| crystal | symmetry | case | theory | remark | result | measured |
|---|---|---|---|---|---|---|
| rhombohedral arsenic telluride | - | - | r2SCAN+rVV10 | - | volume 28.3 Å³/atom | As2Te3 (C2/m): volume 28.47 Å³/atom (diffraction) |
| Cu$_2$ZnZrSe$_4$ | I-42m | +4.5% shear deformation between [001] and [100] | DFT-r2SCAN | without LO-TO splitting | top optical phonon 262 cm-1 | - |
| CrO$_2$(100)/Sb(0001) | - | - | r2SCAN+rVV10 | - | work of separation 1.01 J/m²; shortest distance across 1.97 Å; contact potential 2.05 eV | - |
| C$_3$H$_8$ON$_2$ | Fdd2 | - | DFT-r2SCAN | - | refractive indices for light polarised (along a) 1.553; refractive indices for light polarised (along b) 1.491; refractive indices for light polarised (along c) 1.557 | - |
| Sn2SbTe | I41/amd | - | r2SCAN+rVV10 | - | unscreened plasma energy of free electrons 5.80 eV; least unscreened plasma energy over polarisations 4.65 eV; lowest plasmon 14.92 eV; plasmonic quality −ε1/ε2 at 633 nm 0.68; sunlight absorbed by an opaque piece 26 %; daylight through a 10 nm film 12 % | - |
| Zr$_4$Co$_2$In$_3$Sn$_2$ | Pbam | - | DFT-r2SCAN | - | net moment 0.00 μB/atom | - |
| delta-Ni$_2$Al$_3$ | - | - | DFT-r2SCAN | - | plasma frequency 5.36 eV; rms Fermi velocity 7.95 ×10⁵ m/s; resistivity times mean free path 14.3 ×10⁻¹⁶ Ω m²; lowest plasma frequency 4.46 eV; highest plasma frequency 5.75 eV; resistivity times mean free path along best axis 12.4 ×10⁻¹⁶ Ω m² | - |
| NaTlMoCl$_6$ | P-31c | - | r2SCAN+U+rVV10 shifted to the HSE06 gap | - | calculated onset above band gap 0.25 eV; onset of direct absorption at 10 per μm 3.06 eV; direct absorption at 589 nm 0.73 per μm; efficiency of an ideal solar cell 0.5 μm thick by direct absorption 18.8 % | - |
| CaPtO$_3$(010)/cubic ZrO$_2$(111) | - | - | r2SCAN+rVV10 | - | work of separation 1.59 J/m²; shortest distance across 2.05 Å; interface dipole 1.92 eV | - |
| Ca6Se5S | C2/m | at 300 K | r2SCAN+rVV10 | - | lattice thermal conductivity (a) 10 W/(m K); lattice thermal conductivity (b) 9.7 W/(m K); lattice thermal conductivity (c) 10 W/(m K) | - |
| SrIr$_2$Ge$_2$ | I4/mmm | - | PBEsol + spin-orbit coupling | - | plasma energy (a) 3.3 eV; plasma energy (c) 4.6 eV | - |
| Sr2AuIn2 | Amm2 | - | DFT-r2SCAN | - | mean Bader charge (Sr) 1.33 e; mean Bader charge (Au) -1.22 e; mean Bader charge (In) -0.72 e | - |
| Mg$_3$WN$_4$ | Pmn2$_1$ | $\mathrm{Co_{Mg}}$, site multiplicity 4, Wyckoff letter b, coordinates 0.25, 0.33, 0.5 | r2SCAN with HSE06 band edges | - | transition level above valence band (+2/+1) 0.39 eV; transition level below conduction band (+2/+1) 4.44 eV; transition level above valence band (+1/0) 1.43 eV; transition level below conduction band (+1/0) 3.40 eV; transition level above valence band (0/-1) 3.67 eV; transition level below conduction band (0/-1) 1.16 eV | - |
| C$_9$H$_6$BrClS | P2$_1$/c | - | DFT-HSE06 | - | calculated band gap 3.95 eV | - |
| Y$_2$Ga$_3$ | Fdd2 | - | DFT-r2SCAN | - | nearest neighbours (Ga–Ga) 2.66 Å; nearest neighbours (Y–Ga) 3.00 Å | - |
| Mo/In$_2$AsP(110) Schottky junction | - | - | r2SCAN with HSE06 band edges | this method failed a lab check: a barrier's change between two contacts on one III–V crystal; this method failed a lab check: a barrier's change between two nitrides or other such compounds on Si or Ge | electron barrier -0.16 eV; hole barrier 0.91 eV | - |